Simulation summary

r2SCAN+SOC run on Au3Ag3Al2 in #189 finished: density of states within about 0.4 eV of the Fermi level = 0.208 states/eV per atom
r2SCAN+rVV10 run on Rb2Hg2PdBr4Cl4 in C2/m finished: field gradient Vzz (Rb) = -2.17 ×10²¹ V/m², field gradient's asymmetry (Rb) = 0.57, quadrupole coupling size (Rb) = 7.00 MHz, highest NQR line (Rb) = 3.69 MHz, field gradient Vzz (Cl) = 16.1 ×10²¹ V/m², field gradient's asymmetry (Cl) = 0.28
r2SCAN run on SrCa2LaPd in P4/mmm finished: colour CIELAB (L*) = 82, colour CIELAB (a*) = -6, colour CIELAB (b*) = 8, colour CIELAB (C*) = 10
r2SCAN shifted to the HSE06 gap run on Sm3OsO7 in #63 (remark: 4f levels left out) finished: theoretical onset above band gap = 0.14 eV, onset of direct absorption at 10 per μm = 2.94 eV, direct absorption at 589 nm = 0.00 per μm, efficiency of an ideal solar cell 0.5 μm thick by direct absorption = 8.5 %
r2SCAN and r2SCAN+rVV10 run on MgGeSe3 in #11 (remark: has imaginary modes) finished: static dielectric constant = 9.8
r2SCAN+U run on CuMn(CO3)2 in P21/c finished: formation energy = -1.55 eV per atom
r2SCAN run on NdVGe3 in #194 finished: Neel temperature without 4f moments = 696 K, mean field temperature without 4f moments = 1090 K, magnon bandwidth = 441 meV, fastest magnon speed = 130 km/s
HSE06 run on Mg2Pt3O8 in P63mc finished: net magnetic moment = 0.00 μB per atom
a learned potential, on slabs that it relaxed and DFT didn't run on MoO(PO4) in #9 finished: mean surface energy of the equilibrium shape, from slabs that a learned potential relaxed and DFT didn't = 1.23 J/m², share of the equilibrium shape on its main form of face, from slabs that a learned potential relaxed and DFT didn't = 31 %, flatness of the equilibrium shape, from slabs that a learned potential relaxed and DFT didn't = 1.04, elongation of the equilibrium shape, from slabs that a learned potential relaxed and DFT didn't = 1.3, sphericity of the equilibrium shape, from slabs that a learned potential relaxed and DFT didn't = 0.94
r2SCAN+rVV10 run on InSb2Se in #160 finished: states at the Fermi level per eV per atom of its element (In 5s) = 0.28, states at the Fermi level per eV per atom of its element (In 5p) = 0.19, states at the Fermi level per eV per atom of its element (Sb 5s) = 0.039, states at the Fermi level per eV per atom of its element (Sb 5p) = 0.32, states at the Fermi level per eV per atom of its element (Se 4p) = 0.33
r2SCAN run on Ca2Hf3S8 in #12, calculated at 600 K finished: lattice thermal conductivity = 1.8 W/(m K), isotopically pure lattice thermal conductivity = 1.8 W/(m K), lattice thermal conductivity in 100 nm grains = 1.3 W/(m K), lattice thermal diffusivity = 1.1 mm²/s, isochoric heat capacity = 1.68 MJ/(m³ K), heat capacity weighted anharmonic linewidth percent of frequency = 4.9
r2SCAN run on VRh8Ga2 in #12 finished: electrons per atom (filled shells, Ga 4p) = 2.2, band centre from the Fermi level (filled shells, Ga 4p) = -4.03 eV
vdW-DF run on Co2Al5 in #194 (remark: doubtful: it includes the strain energy of another functional's geometry) finished: formation energy = -0.43 eV per atom [experiment: formation enthalpy -70 kcal/mol (hexagonal)]
r2SCAN+rVV10 run on Hg2GeO4 in #70 finished: vibrational free energy (50 K) = 57 meV/atom, vibrational free energy (100 K) = 53 meV/atom, vibrational free energy (200 K) = 37 meV/atom, vibrational free energy (298 K) = 12 meV/atom, vibrational free energy (600 K) = -100 meV/atom, vibrational free energy (1000 K) = -305 meV/atom
r2SCAN shifted to the HSE06 gap+SOC run on K2PbCdCl6 in P4mm finished: refractive index at long wavelengths = 1.81, electronic permittivity = 3.27, refractive index at 589 nm = 1.88, birefringence at long wavelengths = 0.036, birefringence at 589 nm = 0.068, Abbe number = 13
r2SCAN run on YNiSn2 in #63 finished: mean interband ε2 from 800 to 2500 nm = 22
r2SCAN run on CrCo2Rh9 in #123 finished: volume = 13.3 Å³ per atom
r2SCAN+rVV10 shifted to the HSE06 gap run on KPbPtBr6 in #1 finished: theoretical onset above band gap = 0.20 eV, direct absorption at 589 nm = 1.5 per μm, efficiency of an ideal solar cell 0.5 μm thick by direct absorption = 20.7 %
r2SCAN run on NiAl in #148 finished: mean interband ε2 from 800 to 2500 nm = 41
r2SCAN+rVV10 run on PdTeSe in #156 finished: formation energy = -0.34 eV per atom
r2SCAN+rVV10 with HSE06 band edges run on AgMg2AlTe4 in #121, vanadium on the Mg site (remark: further charges may be stable) finished: zero phonon line (electron capture at charge +1) = 1.68 eV, relaxation energy (electron capture at charge +1) = 0.27 eV, mean phonon energy (electron capture at charge +1) = 22 meV, lower bound on the Huang Rhys factor (electron capture at charge +1) = 12.2, classical barrier to nonradiative capture (electron capture at charge +1) = 1.85 eV, emission peak if radiative (electron capture at charge +1) = 1.41 eV
HSE06 run on SrAg2F4 in #166 finished: theoretical band gap = 2.96 eV
r2SCAN run on LaAu4Ge2 in #65 finished: unscreened plasma energy of free electrons = 5.44 eV, least unscreened plasma energy over polarisations = 5.14 eV, lowest plasmon = 12.49 eV, plasmonic quality −ε1/ε2 at 633 nm = 0.18, sunlight absorbed by an opaque piece = 38 %, daylight through a 10 nm film = 27 %
LDA run on In2Ga5P4As3 in Cm finished: mean electron effective mass = 0.05 electron masses
r2SCAN with HSE06 band edges run on La2(SeO3)3 in Pnma, Cl on O's site, site 4c at 0.16 0.25 0.07 finished: unpaired electrons (charge +1) = 0.00, unpaired electrons (charge 0) = 1, unpaired electrons (charge -1) = 0.00
LDA run on In2SeBr4 in I4/mmm finished: volume = 30.3 Å³ per atom
r2SCAN+SOC run on V2FeB2 in #71 finished: orbital moments (spins along a, V) = 0.011 μB, orbital moments (spins along b, V) = 0.008 μB
r2SCAN run on Zr2CuP in #38 finished: resistivity times mean free path along worst axis = 23.8 ×10⁻¹⁶ Ω m²
r2SCAN run on infinite-layer SrCuO2 in P4/mmm finished: electron mass (in the ab plane) = 0.52 m_e, electron mass (along c) = 6.4 m_e
r2SCAN+rVV10 run on Cu3AsSe4 in I-42m finished: shear modulus = 26 GPa, Young's modulus = 70 GPa [experiment: shear modulus 25.2 GPa (298 K, ultrasound), Young's modulus 70 GPa (298 K)]
optB88-vdW run on Cd2SiO4 in #70 finished: lattice constant a = 6.058 Å, lattice constant b = 9.885 Å, lattice constant c = 11.938 Å [experiment: a = 6.011 Å (single crystal, single-crystal X-ray diffraction, on the paper's own axes)]
r2SCAN run on Fe8Ge2Si9 in #116 finished: net magnetic moment = 0.00 μB per atom